Simulation summary

tetragonal VPt6Sb (space group #123) by r2SCAN -> rigidity modulus 58.5 GPa, elastic modulus 161 GPa, Poisson's ratio ν 0.38, ρ_calc 17.7 g/cm³, K 218 GPa, universal anisotropy index A^U 0.19
β-Sn, uniaxial strain ∥ [100]: +1.5% by PBEsol (remark: without LO-TO splitting) -> highest-frequency Γ mode without LO–TO splitting 134 cm-1; vs experiment: unstrained Sn (β-Sn, I41/amd): highest zone-centre phonon 132.5 cm⁻¹ (Γ5 mode, neutron scattering)
C40 VGe2 (space group P6422) by r2SCAN -> DOS near EF (about ±0.4 eV) 0.495 states/eV per atom
Rb2RhCl4F2 (space group C2/m) by r2SCAN+rVV10 shifted to the HSE06 gap -> computed offset of the absorption onset above the band gap 0.06 eV, photon energy at which the direct absorption coefficient reaches 10 μm⁻¹ 1.90 eV, absorption coefficient at 589 nm from direct transitions 2.1 per μm, ideal solar cell efficiency η (thickness L = 0.5 μm, direct absorption) 16.8 %
monoclinic CaPtSi (space group #14) by r2SCAN -> distance between the nearest platinum and silicon atoms 2.35 Å, distance between the nearest calcium and platinum atoms 2.94 Å
tetragonal Cs3IrF7 (space group #127) by HSE06 -> maximum absolute local magnetic moment on Ir (atomic-sphere integration) 0.54 Bohr magnetons
amorphous silicon-nitrogen-oxygen (36.4 at.% Si, 18.2 at.% N and 45.5 at.% O), Ni_i center by HSE06 (remark: this method failed its lab check in oxides; a learned potential made the glass; HSE06 spreads holes too much in silica) -> σ[ε(+2/+1)] over sites, level referenced to the VBM 0.36 eV, σ[ε(+1/0)] over sites, level referenced to the VBM 0.42 eV
Mg2CdZn2S5 (space group I-4m2) by PBEsol (remark: without LO-TO splitting) -> highest-frequency Γ mode without LO–TO splitting 409 cm-1
rhombohedral NiGaF6 (space group #148), (10-10) facet, 5.6-Å-thick slab by PBEsol -> valence band maximum below the vacuum level 8.79 eV
orthorhombic Ag2Au3In (space group #65) by r2SCAN -> plasma frequency ωp 7.63 eV, Fermi-surface rms average of vF 11.8 ×10⁵ m/s, figure of merit ρ0λ 10.3 ×10⁻¹⁶ Ω m², minimum plasma energy ħω_p 7.52 eV, max. plasma freq. 7.79 eV, product of resistivity and electron mean free path along the most favourable axis 9.84 ×10⁻¹⁶ Ω m²
LaYO3 (110) covered by TaN (10-10) (P-62m) by r2SCAN+rVV10 -> minimum atom–atom distance between film and substrate 1.87 Å, interfacial dipole 2.44 eV
Bi4O7 (space group P-1) by HSE06 -> computed energy gap 2.19 eV; vs experiment: band gap 1.82 eV (powder, UV-vis diffuse reflectance)